Task: estimate the HSE06+D3 result for InMg2RbCl6 in P2_1/m.
Answer: calculated least direct gap 4.44 eV, density 3.19 g/cm³ and energy above competing phases 24 meV/atom

Q: What does HSE06 give for CoScB2O6 in R32?
A: The calculated least direct gap is 3.99 eV.

Q: What does HSE06 give for KGaO2 in P212121?
A: The calculated least direct gap is 4.92 eV.

Q: What does HSE06 give for magnesium tetraboride in Pnma?
A: The calculated least direct gap is 1.11 eV.

Task: estimate the HSE06 result for beryllium carbonate in Pma2.
Answer: calculated least direct gap 8.01 eV

Task: estimate the HSE06 result for chalcopyrite silver gallium sulfide.
Answer: calculated least direct gap 2.28 eV
When it is measured, the band gap is 2.75 eV (298 K).

Q: What does HSE06 give for strontium metavanadate in Cmce?
A: The calculated least direct gap is 4.64 eV.

Task: estimate the HSE06 result for lithium gallium selenide in Pna2_1.
Answer: calculated least direct gap 3.21 eV
Experiment gives it a band gap of 3.13 eV (295 K, optical transmittance).